Formula & Space group & System & Theory & Remark & Result & lab value \\
\hline
ordered Cd$_{0.25}$Zn$_{0.75}$Se & P-4m2 & biaxially strained by +1.5% in the (110) plane & r2SCAN & - & theoretical band gap E$_g$ 1.42 eV & Cd0.25Zn0.75Se (alloy, F-43m): band gap = 2.46 eV (film, 15 K, photoluminescence) \\
AsSF & P21/m & N on S's site, in the growth that favours it most & r2SCAN+rVV10 with HSE06 band edges & further charges may be stable & energy of defect formation with the Fermi level at the gap centre 2.54 eV & - \\
Co$_2$SnTi$_2$ & Cmmm & - & r2SCAN & - & antiferromagnetic-to-paramagnetic transition temperature 332 K; magnetic transition temperature (MFA) 455 K; Weiss temperature 237 K & - \\
Si$_{0.78}$La$_{0.16}$B$_{0.06}$O$_{0.87}$N$_{0.68}$ glass & - & - & r2SCAN & a learned potential made the glass & static relative permittivity ε$_r$ 9.364 & - \\
Ba$_3$O$_9$Sc$_4$ & R-3m & (01-12)-oriented surface, terminated by half a layer of BaO, with O beneath & r2SCAN & - & outward relaxation of surface O atoms relative to the slab center 0.07 Å; outward relaxation of surface Ba atoms relative to the slab center -0.21 Å & - \\
hafnon (HfO$_4$Si) & - & N-for-O substitution neighboring a F-for-O substitution (N$_\text{O}$–F$_\text{O}$) & HSE06 & the host may rearrange around F_O–N_O(-2) & metastable (−1/−2) double acceptor level above the valence band 5.10 eV; metastable (−1/−2) double acceptor level below the conduction band 2.14 eV & - \\
AsCd$_2$P$_3$Si$_2$ & C2 & - & r2SCAN & - & crystallographic density D$_x$ 4.27 g/cc; ΔE vs. competing phases 3 meV/atom; cohesive energy 3.33 eV per atom & - \\
C$_2$CrGa$_2$Mn$_3$ & P3m1 & - & r2SCAN & metallic, and in good metals electrons carry most of the heat & B/G 1.49; v$_l$ 6.22 km s⁻¹; transverse speed of sound 3.70 km s⁻¹; mean sound speed 4.09 km s⁻¹; Debye temperature θ$_D$ 541 K; κ$_{ph}$,min 1.5 W/(m K) & - \\
Bi$_2$SnY$_4$ & I-42d & - & r2SCAN+rVV10 & - & magnetic moment 0.29 μB per atom & - \\
SbScSe$_3$ & R3m & Sc-on-Sb antisite defect (Sc$_\text{Sb}$), in the growth limit that most favours this defect & r2SCAN+rVV10 with HSE06 band edges & - & energy of defect formation with the Fermi level at the gap centre 0.05 eV & - \\
BaCu$_2$SiTe$_4$ & I222 & - & r2SCAN & - & ΔH$_f$ -0.57 eV per atom & - \\
Na2ZnGeO4 & Pc & at 300 K & r2SCAN & - & frequency at 50% cumulative lattice thermal conductivity for 100 nm grains 66 cm^-1; frequency at 90% cumulative lattice thermal conductivity for 100 nm grains 177 cm^-1 & - \\